{"compound": "In2Al3P2As3", "space_group": "C2", "system": "neutral As-on-Al antisite (As_Al) (site 2 of 2), simulation box of 30 atoms", "method": "HSE", "computed widest gap in the density of states around EF [eV]": 0.962, "computed gap between the highest occupied and lowest unoccupied levels [eV]": 0.962}
{"compound": "BGe11N16", "space_group": "P1", "method": "r²SCAN", "computed widest gap in the density of states around EF [eV]": 2.576, "computed gap between the highest occupied and lowest unoccupied levels [eV]": 0.000}
{"compound": "indium gallium aluminum nitride (In3Ga2Al3N8)", "space_group": "Cmm2", "system": "neutral Ga vacancy (V_Ga) (site 1 of 2), simulation box of 32 atoms", "method": "DD-PBE0", "remark": "doubtful: a hybrid seldom loses a moment, so this one has probably kept a false state from its start", "computed widest gap in the density of states around EF [eV]": 1.103, "computed gap between the highest occupied and lowest unoccupied levels [eV]": 0.000, "total magnetization of the cell [Bohr magnetons]": 0.000, "maximum site-projected spin moment [Bohr magnetons]": 0.000}
{"compound": "rubidium nickel bromide (Rb2NiBr5)", "space_group": "I4mm", "system": "Ba atom occupying a Rb lattice site (Ba_Rb), 1 out of 8", "method": "HSE", "computed widest gap in the density of states around EF [eV]": 1.310, "computed gap between the highest occupied and lowest unoccupied levels [eV]": 0.261, "total magnetization of the cell [Bohr magnetons]": 5, "maximum site-projected spin moment [Bohr magnetons]": 1.508}
{"compound": "Hf3GeO8", "space_group": "P2/m", "system": "neutral Hf vacancy (V_Hf) (site 1 of 2), simulation box of 24 atoms", "method": "HSE", "computed widest gap in the density of states around EF [eV]": 2.077, "computed gap between the highest occupied and lowest unoccupied levels [eV]": 2.077, "total magnetization of the cell [Bohr magnetons]": 4, "maximum site-projected spin moment [Bohr magnetons]": 0.853}
{"compound": "MgMoF5", "space_group": "C2/c", "system": "neutral F vacancy (site 3 of 3), 28-atom cell", "method": "HSE", "remark": "not the ground state", "computed widest gap in the density of states around EF [eV]": 2.477, "computed gap between the highest occupied and lowest unoccupied levels [eV]": 2.477, "total magnetization of the cell [Bohr magnetons]": 13, "maximum site-projected spin moment [Bohr magnetons]": 2.312}
{"compound": "Mo2SSeTe2", "system": "neutral Mo vacancy (V_Mo) (next to 1 S, 2 Se and 3 Te) in a sheet, simulation box of 36 atoms", "method": "r²SCAN", "computed widest gap in the density of states around EF [eV]": 0.220, "computed gap between the highest occupied and lowest unoccupied levels [eV]": 0.220}
{"compound": "lithium barium indium chloride (LiBaInCl6)", "space_group": "P312", "method": "DD-PBE0", "computed widest gap in the density of states around EF [eV]": 6.825, "computed gap between the highest occupied and lowest unoccupied levels [eV]": 6.825}
{"compound": "GeBi4Te7", "space_group": "P-3m1", "system": "Er atom occupying a Bi lattice site (Er_Bi) (site 2 of 2), 1 out of 12", "experiment": "undoped GeBi4Te7 (P-3m1): band gap = 0.21 eV (electrical resistivity)", "method": "r2SCAN+rVV10", "computed widest gap in the density of states around EF [eV]": 0.734, "computed gap between the highest occupied and lowest unoccupied levels [eV]": 0.158}
{"compound": "potassium yttrium ruthenium hydride (KYRuH6)", "space_group": "F-43m", "system": "neutral Y-on-Ru antisite (Y_Ru), simulation box of 72 atoms", "method": "DD-r2SCANH", "computed widest gap in the density of states around EF [eV]": 2.442, "computed gap between the highest occupied and lowest unoccupied levels [eV]": 2.442, "total magnetization of the cell [Bohr magnetons]": 1, "maximum site-projected spin moment [Bohr magnetons]": 0.142}
{"compound": "SrAl2O4", "space_group": "P63", "experiment": "SrAl2O4 (P21): optical gap = 6.5 eV (onset of fundamental absorption in VUV spectra)", "method": "RS-DDH", "computed widest gap in the density of states around EF [eV]": 7.513, "computed gap between the highest occupied and lowest unoccupied levels [eV]": 7.513}
{"compound": "SiGe", "space_group": "P63mc", "experiment": "Si0.5Ge0.5 (alloy, amorphous): optical gap = 1.43 eV (film, hydrogenated a-Si,Ge:H, about 50 at.% Ge, magnetron sputtered, Tauc plot)", "method": "HSE", "computed widest gap in the density of states around EF [eV]": 0.834, "computed gap between the highest occupied and lowest unoccupied levels [eV]": 0.834}
{"compound": "K2S2O5", "space_group": "P21/m", "system": "H atom occupying an O lattice site (H_O) (site 1 of 3), 1 out of 20", "method": "r²SCAN", "computed widest gap in the density of states around EF [eV]": 1.600, "computed gap between the highest occupied and lowest unoccupied levels [eV]": 1.600}
{"compound": "K4HClBr2", "space_group": "P2/m", "method": "HSE", "computed widest gap in the density of states around EF [eV]": 4.804, "computed gap between the highest occupied and lowest unoccupied levels [eV]": 4.804}
{"compound": "tetragonal SrHfO3", "system": "Ta atom occupying a Sr lattice site (Ta_Sr), 1 out of 8", "experiment": "undoped SrHfO3 (cubic perovskite, Pm-3m): band gap = 6.1 eV", "method": "HSE", "computed widest gap in the density of states around EF [eV]": 3.597, "computed gap between the highest occupied and lowest unoccupied levels [eV]": 1.658, "total magnetization of the cell [Bohr magnetons]": 3, "maximum site-projected spin moment [Bohr magnetons]": 1.891}
{"compound": "NdH2O2Cl", "space_group": "P21/m", "system": "neutral O vacancy (V_O) (site 1 of 2), simulation box of 24 atoms", "method": "HSE", "computed widest gap in the density of states around EF [eV]": 4.588, "computed gap between the highest occupied and lowest unoccupied levels [eV]": 4.588, "total magnetization of the cell [Bohr magnetons]": 12, "maximum site-projected spin moment [Bohr magnetons]": 2.829}